First-principles data

Q: What does PBEsol+DMFT give for the (110) surface plane of tetragonal CuCo₃ (space group P4/mmm) (slab thickness = 5.2 Å)?
A: The Sommerfeld coefficient γ is 100.72 mJ/(mol K²).

Task: estimate the PBEsol+DMFT result for the (100) surface plane of tetragonal Al₂PtRhLa (space group P4/nmm) (slab thickness = 8.7 Å).
Answer: Sommerfeld coefficient γ 9.220 mJ/(mol K²)

Task: estimate the PBEsol+DMFT result for tetragonal HgPd₂Sc₃ (space group P4/mmm) (keeping the Sc₃Cu₂Hg lattice).
Answer: Sommerfeld coefficient γ 11.742 mJ/(mol K²)

Task: estimate the PBEsol+DMFT result for cubic Ga₃AlRu₄Mn₄Nb₄ (space group P4̄3m).
Answer: Sommerfeld coefficient γ 98.78 mJ/(mol K²)

Q: What does PBEsol+DMFT give for WC-type MoN?
A: The Sommerfeld coefficient γ is 3.032 mJ/(mol K²).

Q: What does PBEsol+DMFT give for tetragonal Ni₂SrAs₂ (space group I4/mmm) (+3% biaxial strain parallel to (100), zero out-of-plane strain)?
A: The Sommerfeld coefficient γ is 8.045 mJ/(mol K²).
Measurements on Ni2SrAs2 (I4/mmm) find a Sommerfeld coefficient of 8.7 mJ/(mol K²) (from 0.7 to 3 K, from the heat capacity, on a single crystal).

Q: What does PBEsol+DMFT give for orthorhombic PdIrLa (space group Imma)?
A: The Sommerfeld coefficient γ is 4.248 mJ/(mol K²).

Task: estimate the PBEsol+DMFT result for hexagonal AlTi₃N₂ (space group P6₃/mmc).
Answer: Sommerfeld coefficient γ 10.380 mJ/(mol K²)

Task: estimate the PBEsol+DMFT result for Nb2TaSiGe5 (space group C2) (-1.2% biaxial strain in the (001) plane).
Answer: Sommerfeld coefficient γ 10.935 mJ/(mol K²)

Q: What does PBEsol+DMFT give for orthorhombic CrB₄ (space group Immm) (-0.8% (001) biaxial strain)?
A: The Sommerfeld coefficient γ is 1.155 mJ/(mol K²).

Task: estimate the PBEsol+DMFT result for D019 InNi₃ (ε = -2.4% along [11̄00], all other strain components zero).
Answer: Sommerfeld coefficient γ 24.772 mJ/(mol K²)
In the lab, InNi3 (P63/mmc) shows a Sommerfeld coefficient of 51.6 mJ/(mol K²) (with the phonons' share taken from Ni₃Sn, at a low temperature, from the heat capacity, on a sintered polycrystal).

Task: estimate the PBEsol+DMFT result for the (100) surface plane of tetragonal NiLaAs₂ (space group P4/nmm) (slab thickness = 4.0 Å).
Answer: Sommerfeld coefficient γ 4.408 mJ/(mol K²)